Computed values

Calculations on the chromium rhodium oxide Cr$_3$Rh$_2$O$_{12}$ (Pbcn, orthorhombic) with r2SCAN+U yield a shear modulus μ of 49 GPa and a Young's modulus of 121 GPa.
With HSE, we obtain for orthorhombic Ba2FeMoO6 (Immm) a magnitude of the largest Fe magnetic moment within atomic spheres of 3.53 μB. As measured, Ba2FeMoO6 (Fm-3m) has an ordered moment of 4.1 μB (for Fe, give or take 0.1, at 10 K, by neutron diffraction, on a powder).
Calculations on the (110) AgBS$_2$ surface (I$\bar{4}$2d, tetragonal) (S termination above AgB, from the bulk band edges) with HSE yield a surface ionization potential (IP) of 6.14 eV.
Calculations on NiFe$_3$O$_5$F (P2$_1$, monoclinic) with r2SCAN+U yield a volume of 10.2 Å³ per atom.
Calculations on YMnO3 (P21/c) with r2SCAN+U yield a m*$_h$,∥c of 1.5 m_e, a hole effective mass along the b axis of 3.6 m_e and a m$_h$* (⊥ bc plane) of 7.8 m_e.
Calculations on In$_2$BNP$_2$ (Cm, monoclinic) with GGA-PBEsol yield a computed VBM–CBM gap of 0.00 eV.
Calculations on the cesium palladium hydride CsPdH$_2$ (Cmcm, orthorhombic) with r²SCAN yield a Pd 4d projected DOS at the Fermi level (states/eV per Pd atom) of 0.12 and a H 1s projected DOS at the Fermi level (states/eV per H atom) of 0.073.
Calculations on holes in PtSeO$_3$ (P2$_1$/m, monoclinic) with r2SCAN + spin-orbit coupling yield a S (600 K, doping 1e+18 cm⁻³) of 771 uV/K, a S (600 K, doping 1e+19 cm⁻³) of 573 uV/K, a S (600 K, doping 1e+20 cm⁻³) of 376 uV/K and a S (600 K, doping 1e+21 cm⁻³) of 188 uV/K.